Simulation summary

[DFT-r2SCAN] monoclinic Br2C3La4 in C2/m, No. 12: crystallographic density D_x = 5.89 g/cm3, cohesive energy = 5.62 eV/atom, DOS(E_F) = 0.357 per eV per atom
[WC] rhombohedral BrKO3 in R3m, No. 160, (0001) plane strained biaxially by +1.2%: direction-averaged hole mass m_h (harmonic mean) = 2.111 m_e
[DFT-PBEsol] cubic Pb2Si in Fm-3m, No. 225: average volume per atom = 28.4 Å³/atom
[DFT-r2SCAN] La3TiP5 in P63/mcm: E_form = -1.44 eV/atom
[DFT-r2SCAN] rhombohedral Al3BeHfSc in R-3m, No. 166: crystallographic density D_x = 5.29 g/cm3, ΔE vs. competing phases = 31 meV atom⁻¹, cohesive energy = 4.59 eV/atom, DOS(E_F) = 0.64 per eV per atom
[r²SCAN+rVV10] CF2 in Pnma: B_0 = 30 GPa
[PBE+D3(BJ)] InScSTe2, sheet, two layers, parallel, S over In: lattice parameter a = 4.053 Å, average nearest-neighbor distance = 2.750 Å, thickness between the outermost atoms = 16.02 Å, distance between the centres of the two layers = 9.480 Å
[DFT-r2SCAN] orthorhombic ScSn3 in Cmcm, No. 63: E_form = -0.33 eV/atom
[DFT-PBEsol] rhombohedral GaInO6Sc2 in R3, No. 146, applied [0001]–[11-20] shear of +1.5% (remark: doubtful): direction-averaged hole mass m_h (harmonic mean) = 1.946 m_e
[DFT-r2SCAN] rhombohedral Co3Ga2Ge2 in R-3m, No. 166: crystallographic density D_x = 8.60 g/cm3, ΔE vs. competing phases = 44 meV atom⁻¹, cohesive energy = 4.05 eV/atom, DOS(E_F) = 0.22 per eV per atom
[r²SCAN+rVV10 with independent particles and HSE06's gap, at long wavelengths] tetragonal InKTe2 in I4/mcm, No. 140: zero-frequency birefringence at the independent-particle level = 0.291, static refractive index in the independent-particle approximation = 2.64
[PET-OMAD-S (machine-learned potential)] monoclinic Bi2SeTe3Tl2 in Cm, No. 8: average volume per atom = 32.3 Å³/atom
[PBEsol+SOC] antifluorite Na2Se in Fm-3m, at 2 GPa: effective mass of electrons = 0.23 m_e
[DFT-r2SCAN] zinc-blende indium arsenide in F-43m, No. 216: average volume per atom = 28.5 Å³/atom [experiment: volume 27.79 Å³/atom (diffraction)]
[r²SCAN+rVV10] orthorhombic Au2Sr in Imma, No. 74: solar absorptance α_s (flat surface) = 46 %, −Re(ε)/Im(ε) at a wavelength of 633 nm = 0.00, reflectance at 633 nm = 42 %, luminous transmittance in daylight (10 nm film) = 33 %, polarization-dependent reflectance difference (633 nm) = 29 points
[PBE+U] Fe2O3 in C2/m: calculated smallest direct gap = 1.78 eV [experiment: Fe2O3 (corundum, R-3c): smallest direct gap 2.58 eV (photoelectrochemical spectral response)]